Calculated properties

Measurements on BiAgP2S6 (P-1) find a volume of 21.67 Å³/atom (293 K, diffraction). Calculations on rhombohedral BiAgP2S6 (R3) with HSE yield a volume of 26 Å³/atom.
With r2SCAN+U, we obtain for KPtCrF6 (F-43m) a volume of 15 Å³/atom.
Calculations on orthorhombic MnBa4O5 (Cmc21) with r2SCAN+U yield a volume of 20 Å³/atom.
In experiments on AlF3 (R-3c) at ambient pressure, the volume is 10.90 Å³/atom (diffraction). Calculations on alpha-aluminum trifluoride (under 2.5 GPa pressure) with PET-MAD-S 1.6+D3(BJ) (machine-learned potential) yield a volume of 10 Å³/atom.
With GGA-PBEsol, we obtain for trigonal NbZrSi (P3m1) a volume of 19 Å³/atom.
In the lab, MoGe2 (Pnma) shows a volume of 15.65 Å³/atom (diffraction). With r2SCAN+rVV10, we obtain for MoGe2 (Pnma) a volume of 16 Å³/atom.
In the lab, AlP3O9 (P21/c) shows a volume of 13.98 Å³/atom (296 K, diffraction). With r2SCAN+rVV10, we obtain for aluminium cyclohexaphosphate (aluminum metaphosphate) a volume of 14 Å³/atom.
With r²SCAN, we obtain for Ta6Sn2B (P-62m) a volume of 18 Å³/atom.
With r2SCAN+rVV10, we obtain for tetragonal CuLaGeSe4 (I-4) a volume of 25 Å³/atom.
With GGA-PBEsol, we obtain for tetragonal Zn2SeTe (P-4m2) (-1.2% biaxial strain parallel to (001)) a volume of 25 Å³/atom.
With r²SCAN, we obtain for SbHCO (Pmn21) a volume of 12 Å³/atom.
With r²SCAN, we obtain for ScNbO4 (I-4m2) a volume of 13 Å³/atom.
With PBEsol+D3, we obtain for half-Heusler lithium zinc arsenide (F-43m) a volume of 17 Å³/atom.
With GGA-PBE, we obtain for cubic AlYF6 (Fm-3m) (spin-paired calculation) a volume of 16 Å³/atom.
Measurements on AlAs (F-43m) find a volume of 22.67 Å³/atom (diffraction). Calculations on AlAs (aluminum arsenide) with LDA yield a volume of 22 Å³/atom.
With r2SCAN+rVV10, we obtain for tetragonal Bi4PbHg3Na2 (P4/mmm) a volume of 28 Å³/atom.
Calculations on orthorhombic Pd3NaH4 (Cmmm) with r²SCAN yield a volume of 9 Å³/atom.
Calculations on Cu3Pt (Fm-3m) with EAM (force field) yield a volume of 12 Å³/atom.
Calculations on Ba2ZnCl6 (Fm-3m) with r2SCAN+rVV10 yield a volume of 25 Å³/atom.
Calculations on trigonal Si4BC4S (P3m1) with r2SCAN+rVV10 yield a volume of 11 Å³/atom.
With r²SCAN, we obtain for tetragonal Ag4Yb (I4/m) a volume of 19 Å³/atom.
With r²SCAN, we obtain for rhombohedral WKF7 (R3) a volume of 14 Å³/atom.
Calculations on BiGaO3 (R3c) with r²SCAN yield a volume of 12 Å³/atom.
With GGA-PBEsol, we obtain for trigonal Hg2Ti2C (P-3m1) a volume of 16 Å³/atom.
Calculations on tetragonal BaAg2KTe4 (I4mm) with r2SCAN+rVV10 yield a volume of 31 Å³/atom.
As measured, unstrained Al (Fm-3m) has a volume of 16.60 Å³/atom (diffraction). With PET-OMAD-S (machine-learned potential), we obtain for Al (aluminum) (+0.5% biaxial strain parallel to (110)) a volume of 16 Å³/atom.
With r2SCAN+U, we obtain for tetragonal NiNaRb2F6 (I4/mmm) a volume of 14 Å³/atom.
With r²SCAN, we obtain for tetragonal CdCu2SiSe4 (I-4) a volume of 22 Å³/atom.
Calculations on orthorhombic In2AuNa (Cmcm) with r2SCAN+rVV10 yield a volume of 23 Å³/atom.
When Ta3Sb (Pm-3n) is measured, the volume is 18.24 Å³/atom (diffraction). With PET-OMAD-S (machine-learned potential), we obtain for cubic Ta3Sb (Pm-3n) a volume of 18 Å³/atom.
With GGA-PBEsol, we obtain for orthorhombic TiHfPbSrO6 (Pmm2) (ε_[100] = -1.2%, uniaxial) a volume of 13 Å³/atom.
When PbTe (Fm-3m) is measured, the volume is 33.36 Å³/atom (120 K, diffraction). Calculations on B1 lead(II) telluride with GFN1-xTB (tight binding) yield a volume of 30 Å³/atom.